DFT results

Sm2Mn12P7 [P-6], (11-20) surface, ending in Sm (out of Sm2P) over P by r2SCAN meta-GGA => electron work function 3.03 eV
Rb2(H3PO4)(SeO4) [#7], n-type carriers by HSE06 with spin–orbit coupling => S (900 K, doping 1e+18 cm⁻³) -574 μV/K, S (900 K, doping 1e+19 cm⁻³) -376 μV/K, S (900 K, doping 1e+20 cm⁻³) -189 μV/K, S (900 K, doping 1e+21 cm⁻³) -46 μV/K
Sc4Pt9Al24 [P-1] by r2SCAN meta-GGA => mean Bader effective charge Q_B of Sc 1.49 e, mean Bader effective charge Q_B of Pt -4.72 e, mean Bader effective charge Q_B of Al 1.52 e
Tm8CoIn3 [#186] by r2SCAN meta-GGA => V_zz(Co) 1.09 ×10²¹ V/m², asymmetry parameter of the electric field gradient at Co 0.00, Co NQCC (absolute value) 11.1 MHz, highest Co NQR frequency 2.38 MHz, V_zz(In) 4.97 ×10²¹ V/m², asymmetry parameter of the electric field gradient at In 0.82
half-Heusler MgPdSb [#216] by r2SCAN, with independent particles => extinction coefficient k of the film at 365 nm 2.09, 365 nm refractive index (RI) of the film 3.53
CaYAu3 [#63] by r2SCAN meta-GGA => reflectivity for light of wavelength 450 nm 43 %, reflectivity for light of wavelength 550 nm 51 %, reflectivity for light of wavelength 633 nm 58 %, reflectivity for light of wavelength 650 nm 59 %
cubic ZrO2(110)/fcc Ni(110) interface by r2SCAN+rVV10 (remark: an idealized interface; this method failed its lab check) => ion-clamped inverse interfacial capacitance C_i⁻¹ -0.3 m²/F, ΔEOT in the optical (ion-clamped) limit -0.1 Å
Ba2RhAu [#11] by r2SCAN meta-GGA => Ba 5p PDOS per atom integrated over occupied states 6.0, barycentre of the filled part of the Ba 5p band referenced to the Fermi energy -13.60 eV, Rh 4d PDOS per atom integrated over occupied states 9.0, barycentre of the filled part of the Rh 4d band referenced to the Fermi energy -1.09 eV, Au 5d PDOS per atom integrated over occupied states 9.8, barycentre of the filled part of the Au 5d band referenced to the Fermi energy -4.38 eV
ScGe [#63], W as a dilute alloying solute by r2SCAN meta-GGA (remark: it replaces Sc) => solution enthalpy at the solid solubility limit 1.18 eV, ΔV on adding the solute -11.1 Å³ per solute atom
Zn2SnSiAs4 [I-42m], -0.8% biaxial strain in the (001) plane by PET-OMAD-S (machine-learned potential) => lowest ω_opt(Γ) (< 0 if imaginary) 65.89 cm^-1
PdAu2Al2 [Cmc21] by r2SCAN meta-GGA => mean Bader basin volume V_Bader of Pd 19.6 Å³, mean Bader basin volume V_Bader of Au 23.3 Å³, mean Bader basin volume V_Bader of Al 7.0 Å³
ordered Hf0.75Zr0.25Si [#6] by HSE06 hybrid DFT => theoretical electronic band gap E_g with SOC included 0.00 eV
P42/mnm MgF2(100) on Cmcm NaAlF4(010), fit 2 by r2SCAN+rVV10 => W_sep 0.235 J/m², shortest interatomic distance across the interface 2.27 Å, interface dipole barrier 0.341 eV
Ba2ZnV2O8 [#14] by a hybrid's calculation of manganese's light (HSE06 ΔSCF on r2SCAN+U's structure, scaled to measurement) => Mn²⁺ emission energy 1.995 eV
melt-quenched amorphous La2O3, Ru_La center, mean over sites by HSE06 hybrid DFT (remark: this method failed its lab check; a learned potential made the glass) => ε(−1/0) − E_v 2.97 eV, E_c − ε(−1/0) 1.81 eV
Hf2TiNiPd3As4 [#6] by r2SCAN meta-GGA => mean Bader effective charge Q_B of Hf 1.75 e, mean Bader effective charge Q_B of Ti 1.44 e, mean Bader effective charge Q_B of Ni -0.14 e, mean Bader effective charge Q_B of Pd -0.46 e, mean Bader effective charge Q_B of As -0.85 e
BaWO3F2 [#6] by r2SCAN meta-GGA => shear modulus 25 GPa, elastic modulus 63 GPa
Cd2Sb2O7 [Fd-3m] by r2SCAN meta-GGA => shear modulus 93.9 GPa, elastic modulus 240 GPa, Poisson's ratio σ 0.28, volumetric mass density 7.06 g/cc, bulk modulus −V(∂P/∂V) 178 GPa, elastic anisotropy index Aᵁ 0.01
ordered Ga0.125Al0.875N [#8] by r2SCAN meta-GGA => specific heat (300 K) 0.665 J g⁻¹ K⁻¹
Y2SiSe [#123], on the lattice of Sc2SiSe by MS2 => density of states N(E) averaged over approximately E_F ± 0.2 eV 0.188 states/eV per atom, mean magnitude of the group velocity on the Fermi surface 6.160 10⁵ m/s
SrCd2Br6·8H2O [#18] by r2SCAN+rVV10 => hole effective mass along a 1.6 m0, effective hole mass along the crystallographic c axis 5.0 m0, hole effective mass along the b axis 19 m0
NiPtCrO6 [#163] by r2SCAN+U => unscreened plasma frequency 1.54 eV, Fermi velocity v_F (rms) 1.70 ×10⁵ m/s, product of electrical resistivity ρ and carrier mean free path λ 38.0 ×10⁻¹⁶ Ω m², plasma frequency along the direction where it is lowest 0.96 eV, largest principal plasma frequency 2.29 eV, ρ × λ (best axis) 18.1 ×10⁻¹⁶ Ω m²
SnB2O3F2 [#157], O_i center by r2SCAN+rVV10 with HSE06 band edges (remark: further charges may be stable) => spectral width of the emission at T = 300 K (h⁺ capture, initial q = -1) 0.85 eV
CuAlCl4 [P-42c], interstitial Cu, in the growth that favours it most by r2SCAN with HSE06 band edges => defect formation energy ΔH_D,q (q = +1, E_F = E_V) -0.21 eV, defect formation energy ΔH_D,q (q = 0, E_F = E_V) 2.74 eV, defect formation energy ΔH_D,q (q = -1, E_F = E_V) 5.33 eV